Simulation summary

compound	symmetry	case	functional	remark	result	lab value
tetragonal B4CO4	No. 82	-	r²SCAN	-	elastic constant (C11) 516 GPa; elastic constant (C12) 164 GPa; elastic constant (C13) 140 GPa; elastic constant (C33) 482 GPa; elastic constant (C44) 289 GPa; elastic constant (C66) 280 GPa	-
rhombohedral Ga4HgAs4S	No. 160	-	HSE06+SOC	-	undoped Seebeck coefficient (a, 600 K) -531 μV/K; undoped Seebeck coefficient (a, 900 K) -370 μV/K; undoped Seebeck coefficient (c, 600 K) -849 μV/K; undoped Seebeck coefficient (c, 900 K) -578 μV/K	-
monoclinic FeCu5S4	No. 6	-	HSE06	-	calculated least direct gap 0.84 eV	FeCu5S4 (Pbca): band gap = 1.0 eV
tetragonal HoRbSe4	No. 125	-	r2SCAN+rVV10	4f levels left out	energy above hull 0.0 meV/atom; density 5.72 g/cm³	-
LaAgZn	C2/m	-	r²SCAN	-	calculated band gap 0.00 eV	-
triclinic Nb8HfLu7C16	No. 2	-	r²SCAN	-	formation energy -0.71 eV per atom	-
rhombohedral CaSrNI	No. 160	-	WC	-	calculated band gap 2.09 eV	-
tetragonal LaLiS2	No. 141	-	PBEsol	-	volume 23.0 Å³ per atom	-
largely disordered La3Mo/amorphous HfSiO4 interface, with 2 O/nm² at the interface	-	-	r2SCAN with HSE06 band edges	a learned potential made the glass; doubtful	hole barrier 5.131 eV	-
tetragonal AgZr4	No. 139	-	r²SCAN	-	bulk modulus 98 GPa	-
P4ON6	Pnnm	N on O's site	HSE06	-	transition level above valence band (0/-1) 1.33 eV; transition level below conduction band (0/-1) 4.69 eV	-
orthorhombic CuRhZr4	No. 65	-	r²SCAN	-	interband ε2 (0.5 eV) 73; interband ε2 (0.75 eV) 64; interband ε2 (1 eV) 49; interband ε2 (1.25 eV) 42; interband ε2 (1.5 eV) 34; interband ε2 (2 eV) 29	-
tetragonal Al3Ir2	No. 139	-	vdW-DF-cx	-	net magnetic moment 0.00 μB per atom	-
orthorhombic TaAgS3	No. 63	valence-band holes	HSE06+SOC	-	Seebeck coefficient at 600 K (doping 1e+18 per cm³) 336 μV/K; Seebeck coefficient at 600 K (doping 1e+19 per cm³) 310 μV/K; Seebeck coefficient at 600 K (doping 1e+20 per cm³) 135 μV/K	-
rhombohedral MnSc3Mg2S8	No. 166	pressure: 2 GPa	PBEsol+DMFT	-	largest lasting moment of a d shell in the paramagnet 3.801 μB; largest instantaneous moment of a d shell 3.943 μB	-
triclinic C20H28Cd3N2O20	No. 2	-	r2SCAN+rVV10	-	nearest neighbours (H–O) 0.97 Å; nearest neighbours (N–H) 1.02 Å; nearest neighbours (H–C) 1.08 Å; nearest neighbours (C–O) 1.25 Å; nearest neighbours (C–C) 1.39 Å; nearest neighbours (Cd–O) 2.21 Å	-
Cs2H4TeO6	C2/c	-	r2SCAN+rVV10	-	energy above hull 0.0 meV/atom; cohesive energy 3.73 eV/atom; density 4.16 g/cm³; formation energy with spin-orbit coupling -1.379 eV/atom	-
V8Sn	-	(101) film, about 12 Å thick ({310} on the underlying cubic axes)	HSE06	-	calculated band gap 0.00 eV	-
monoclinic SnSiP2O8	No. 12	-	r²SCAN	-	mean Bader basin volume (Sn) 20.0 Å³; mean Bader basin volume (Si) 2.4 Å³; mean Bader basin volume (P) 2.8 Å³; mean Bader basin volume (O) 14.0 Å³	-
tetragonal ZnMgTe2	No. 115	+1.5% equibiaxial strain in (100), other strain components zero	PBEsol	-	energy relative to the unstrained cell 3.514 meV/atom; mean in-plane stress, positive in tension 1.422 GPa	-
Ba3Fe2InO9	P-3m1	-	r2SCAN+U	-	resistivity times mean free path along worst axis 81.8 ×10⁻¹⁶ Ω m²; spin polarisation of current 98 %	-
orthorhombic GaAlTa6	No. 38	-	LAK	-	density of states within about 0.2 eV of the Fermi level 0.397 states/eV per atom	-
orthorhombic CuRhNi14	No. 38	-	r2SCAN+SOC	-	orbital moments (spins along b, Cu) 0.003 μB; orbital moments (spins along c, Cu) 0.003 μB	-
monoclinic W2BaTeO9	No. 4	-	r²SCAN	-	volume 14.1 Å³ per atom	volume = 13.97 Å³/atom (293 K, diffraction)
monoclinic Sn4SbSeS2	No. 10	-	r2SCAN+rVV10	-	band centre from the Fermi level (filled shells, Sb 5p) -2.86 eV; electrons per atom (filled shells, Se 4p) 4.5; band centre from the Fermi level (filled shells, Se 4p) -3.33 eV; electrons per atom (filled shells, S 3p) 4.5; band centre from the Fermi level (filled shells, S 3p) -3.62 eV	-
o-MgB12C2	-	Mg vacancy defect (VMg), growth conditions giving the lowest defect formation energy	r2SCAN with HSE06 band edges	-	formation energy with Fermi level at valence band top (charge -2) 3.37 eV	-
tetragonal AgScLa4	No. 123	-	r²SCAN	-	states at the Fermi level per eV per atom of its element (La 5d) 0.89; states at the Fermi level per eV per atom of its element (La 4f) 0.094; states at the Fermi level per eV per atom of its element (Sc 3d) 0.91; states at the Fermi level per eV per atom of its element (Ag 4d) 0.049	-
tetragonal GaZr4Ge	No. 97	-	r²SCAN	-	mean Bader basin volume (Zr) 19.1 Å³; mean Bader basin volume (Ga) 21.6 Å³; mean Bader basin volume (Ge) 23.3 Å³	-
alpha-GaGeTe	-	Ga vacancy defect (VGa)	r2SCAN+rVV10 with HSE06 band edges	further charges may be stable	transition level above valence band (0/-1) 0.03 eV; transition level below conduction band (0/-1) 0.87 eV; transition level above valence band (-1/-2) 0.64 eV; transition level below conduction band (-1/-2) 0.26 eV; transition level above valence band (-2/-3) 0.67 eV; transition level below conduction band (-2/-3) 0.22 eV	-
Rh2Si on Si(001), with segregated Au	-	-	r²SCAN	-	interface energy 0.41 J/m²	-
paulmooreite (Pb2As2O5)	-	-	r²SCAN	-	electron mass (at 14° from c) 1.1 m_e; electron mass (along b) 1.4 m_e; electron mass (at 14° from the normal to the bc plane) 2.8 m_e	-
hexagonal Zn3Rh2Ca	No. 191	-	r²SCAN	-	states at the Fermi level per eV per atom of its element (Ca 3d) 0.19; states at the Fermi level per eV per atom of its element (Rh 4d) 0.55; states at the Fermi level per eV per atom of its element (Zn 3d) 0.010	-